Q: What does PBEsol+DMFT give for Na2TiAlTe4 (P-3m1) (1 + 1 superlattice)?
A: The electronic heat capacity coefficient γ is 21.848 mJ/(mol K²).

Q: What does PBEsol+DMFT give for TaCoCu2 (Pmmn)?
A: The electronic heat capacity coefficient γ is 4.760 mJ/(mol K²).

Task: estimate the PBEsol+DMFT result for tetragonal LaRhNiSnSb (P4/nmm, no. 129) (biaxial ε∥ = -1%, (100) plane).
Answer: electronic heat capacity coefficient γ 7.910 mJ/(mol K²)

Q: What does PBEsol+DMFT give for trigonal nickel selenide (NiSe) (P-3m1, no. 164)?
A: The electronic heat capacity coefficient γ is 5.550 mJ/(mol K²).

Q: What does PBEsol+DMFT give for orthorhombic TiPt5 intermetallic (Cmmm, no. 65)?
A: The electronic heat capacity coefficient γ is 11.844 mJ/(mol K²).

Task: estimate the PBEsol+DMFT result for rhombohedral lanthanum nickel oxide (LaNiO3) (R-3c, no. 167) (biaxial ε∥ = -1.5%, (0001) plane).
Answer: electronic heat capacity coefficient γ 8.775 mJ/(mol K²)
Experimentally, LaNiO3 (R-3c) has a Sommerfeld coefficient of 11.7 mJ/(mol K²) (on a single crystal).

Q: What does PBEsol+DMFT give for hexagonal PdSn intermetallic (P6/mmm, no. 191)?
A: The electronic heat capacity coefficient γ is 2.756 mJ/(mol K²).

Task: estimate the PBEsol+DMFT result for Cu2Co2PtNi (P4/mmm).
Answer: electronic heat capacity coefficient γ 131.58 mJ/(mol K²)

Q: What does PBEsol+DMFT give for trigonal zirconium chromium aluminum carbide (Zr3CrAl2C2) (P3m1, no. 156) (with the lattice vectors of Ta3CrAl2C2)?
A: The electronic heat capacity coefficient γ is 6.176 mJ/(mol K²).

Q: What does PBEsol+DMFT give for CoSn4 (Ccce)?
A: The electronic heat capacity coefficient γ is 5.515 mJ/(mol K²).

Task: estimate the PBEsol+DMFT result for monoclinic ordered Hf2NiAs0.75P0.25 (Cm, no. 8).
Answer: electronic heat capacity coefficient γ 6.844 mJ/(mol K²)

Q: What does PBEsol+DMFT give for orthorhombic Ti2Cu3 intermetallic (Cmcm, no. 63) (under +4.5% shear between [001] and [100])?
A: The electronic heat capacity coefficient γ is 29.070 mJ/(mol K²).

Task: estimate the PBEsol+DMFT result for trigonal titanium cobalt palladium silicide (Ti2CoPd2Si4) (P-3m1, no. 164) (uniaxial strain ∥ [11-20]: +0.8%).
Answer: electronic heat capacity coefficient γ 20.106 mJ/(mol K²)

Q: What does PBEsol+DMFT give for rhombohedral Pd5Pb intermetallic (R32, no. 155)?
A: The electronic heat capacity coefficient γ is 5.958 mJ/(mol K²).

Q: What does PBEsol+DMFT give for Hf4MoC2N3 (I4mm)?
A: The electronic heat capacity coefficient γ is 9.16 mJ/(mol K²).

Task: estimate the PBEsol+DMFT result for trigonal TiMo2CN2 (P3m1, no. 156).
Answer: electronic heat capacity coefficient γ 9.984 mJ/(mol K²)

Q: What does PBEsol+DMFT give for Cu2Ga2S5 (P63/mmc)?
A: The electronic heat capacity coefficient γ is 7.569 mJ/(mol K²).

Task: estimate the PBEsol+DMFT result for La2Rh (Fm-3m).
Answer: electronic heat capacity coefficient γ 6.336 mJ/(mol K²)

Q: What does PBEsol+DMFT give for hexagonal zirconium cobalt selenide (Zr6CoSe2) (P-62m, no. 189)?
A: The electronic heat capacity coefficient γ is 12.960 mJ/(mol K²).

Q: What does PBEsol+DMFT give for rhombohedral Hf3Co4Zn intermetallic (R-3m, no. 166)?
A: The electronic heat capacity coefficient γ is 39.240 mJ/(mol K²).

Task: estimate the PBEsol+DMFT result for cubic RhLi7 intermetallic (Fm-3m, no. 225) (under +1.12% shear between [001] and [110]).
Answer: electronic heat capacity coefficient γ 7.440 mJ/(mol K²)

Q: What does PBEsol+DMFT give for Ta5Rh (C2/m)?
A: The electronic heat capacity coefficient γ is 8.316 mJ/(mol K²).

Task: estimate the PBEsol+DMFT result for monoclinic TaNiPt intermetallic (C2/m, no. 12) ((2,2) superlattice).
Answer: electronic heat capacity coefficient γ 3.648 mJ/(mol K²)

Task: estimate the PBEsol+DMFT result for monoclinic ordered VMoS2Te1.5Se0.5 (Pm, no. 6).
Answer: electronic heat capacity coefficient γ 20.886 mJ/(mol K²)